[DFT-r2SCAN] C₃NbTi₂ (#62): modulus of elasticity in shear = 211 GPa, Young's modulus E = 506 GPa, Poisson ratio = 0.20, ρ_calc = 5.90 g/cm^3, bulk modulus of elasticity = 281 GPa, universal anisotropy index (5G_V/G_R + K_V/K_R − 6) = 0.02
[DFT-r2SCAN] AsLi₂NaO₄ (#31), for T = 600 K: lattice thermal conductivity κ_L of an individual 100 nm crystallite along the a axis = 3.4 W m-1 K-1, lattice contribution to the thermal conductivity along b within one grain of size 100 nm = 1.9 W m-1 K-1, intragranular κ_lat along the c axis (grain size 100 nm) = 2.3 W m-1 K-1
[PET-OMat-S (machine-learned potential)] C₂UV (#62), +0.75% [001] uniaxial strain: strain-induced change in total energy = 0.628 meV per atom, uniaxial stress (tension positive) = 2.290 GPa
[DFT-r2SCAN] BaF₆In (#13): number of 2p electrons per fluorine atom in filled states = 5.6, VBM-referenced center of mass of the occupied F 2p partial DOS = -1.30 eV
[DFT-r2SCAN] Ba₂O₁₃Y₂Zn₈ (#1): net spin moment = 0.00 μB per atom
[DFT-r2SCAN] FeGeMn (#62) (remark: metallic, and in good metals electrons carry most of the heat): K/μ = 2.33, longitudinal sound velocity v_L = 4.71 km/s, v_t = 2.46 km/s, average sound velocity = 2.75 km/s, Debye temperature (Θ_D) = 349 K, lower limit of lattice thermal conductivity = 0.97 W m-1 K-1
[DFT-r2SCAN] Cr3CAs (Cmcm): elastic modulus c44 = 78.7 GPa, elastic modulus c55 = 91.9 GPa, elastic modulus c66 = 104 GPa
[DFT-r2SCAN] HfO₄Sn (#119): effective mass of conduction electrons within the a–b plane = 0.43 m_0, electron effective mass along the c axis = 0.50 m_0
[DFT-r2SCAN] C₃In₃Ta₂Ti₄ (#15): calculated SOC-corrected band gap = 0.00 eV
[DFT-r2SCAN] C₃NTa₄ (#221): scattering efficiency of the strongest Raman-active phonon = 0 ×10⁻⁹ per cm per sr, total Raman scattering efficiency = 0 ×10⁻⁹ per cm per sr
[r2SCAN+SOC] Sr8CaP6 (R-3) (remark: The undoped crystal's own electrons and holes change the coefficient by 10 μV/K or more up to 10¹⁸ per cm³ at 900 K, and the second set's often at heavier doping and lower temperature too. Those values hang on the gap, and on giving electrons and holes the same relaxation time. r2SCAN usually makes a gap too narrow. HSE06 gives these bands a gap of 1.23 eV): S (undoped, 600 K) = -85 μV K⁻¹, S (undoped, 900 K) = -98 μV K⁻¹
[r2SCAN+rVV10 with HSE06 band edges] Ba3Sb2S7 (C2/c), Br on S's site, site 8f at 0.25 0.1 0.63, in the growth that favours it most: energy of formation for net charge +1 with the electron chemical potential at the VBM = -0.21 eV, energy of formation for net charge -1 with the electron chemical potential at the VBM = 2.04 eV
[r2SCANh] Fe2P (P-62m): local spin moment on Fe = 2.97 μB; vs experimental value: ordered moment 1.7 μB (single crystal, for Fe, 77 K, polarized neutron diffraction at liquid-nitrogen temperature)
[r2SCAN+rVV10 shifted to the HSE06 gap] CuInSe₄Si (#82): static index of refraction (electronic only) = 2.66, high-frequency relative permittivity = 7.09, index of refraction at 589 nm = 2.98, birefringence in the long-wavelength limit = 0.059, optical anisotropy Δn (589 nm) = 0.117, energy at which direct absorption first reaches 1 per micrometre = 2.22 eV
[HSE06+SOC] pyrochlore Lu2Ti2O7 (Fd-3m), holes: thermoelectric power (TEP) at 900 K with doping of 1e+18 per cubic centimetre = 809 μV K⁻¹, thermoelectric power (TEP) at 900 K with doping of 1e+19 per cubic centimetre = 610 μV K⁻¹, thermoelectric power (TEP) at 900 K with doping of 1e+20 per cubic centimetre = 412 μV K⁻¹, thermoelectric power (TEP) at 900 K with doping of 1e+21 per cubic centimetre = 214 μV K⁻¹
[r2SCAN shifted to the HSE06 gap] Ag₂F₆HgTl₂ (#12): static index of refraction (electronic only) = 1.96, high-frequency relative permittivity = 3.85, index of refraction at 589 nm = 2.05, birefringence in the long-wavelength limit = 0.197, optical anisotropy Δn (589 nm) = 0.236, constringence = 14
[DFT-HSE06] Rb3HCl2, (11-20) film, about 9 Å thick ({110} on the underlying cubic axes), with K for the outermost Rb: conduction band minimum below the vacuum level = 0.88 eV
[PET-MAD-S 1.6 (machine-learned potential)] Al₂Au₃Sc (#123): atomic volume = 17.3 A^3/atom
[DFT-HSE06] 2H-Se₂W, tungsten vacancy (VW): (0/-1) CTL above the VBM = 0.46 eV, (0/-1) CTL below the CBM = 0.99 eV, (-1/-2) CTL above the VBM = 0.92 eV, (-1/-2) CTL below the CBM = 0.52 eV, (-2/-3) CTL above the VBM = 1.39 eV, (-2/-3) CTL below the CBM = 0.05 eV
[DFT-r2SCAN] GaO₆Tb₃ (#36): formation enthalpy = -3.46 eV/atom
[DFT-r2SCAN] Na₂S₂Zn (#72): strongest IR peak position = 211 1/cm, band strength A of the most intense IR absorption = 371 km/mol, ΣI_IR = 1243 km/mol, highest polar LO phonon frequency = 333 1/cm
[r2SCAN+U] LiO₅V₂ (#36): d_NN(V–O) = 1.59 Å, d_NN(Li–O) = 1.96 Å
[DFT-r2SCAN] AlFe₄W (#216) (remark: metallic, and in good metals electrons carry most of the heat): K/μ = 1.69, longitudinal sound velocity v_L = 5.72 km/s, v_t = 3.29 km/s, average sound velocity = 3.65 km/s, Debye temperature (Θ_D) = 467 K, lower limit of lattice thermal conductivity = 1.3 W m-1 K-1
[DFT-r2SCAN] Mg3P2 (P-3m1): calculated energy band gap = 1.64 eV; vs experimental value: Mg3P2 (Ia-3): band gap 1.6 eV (approximate value)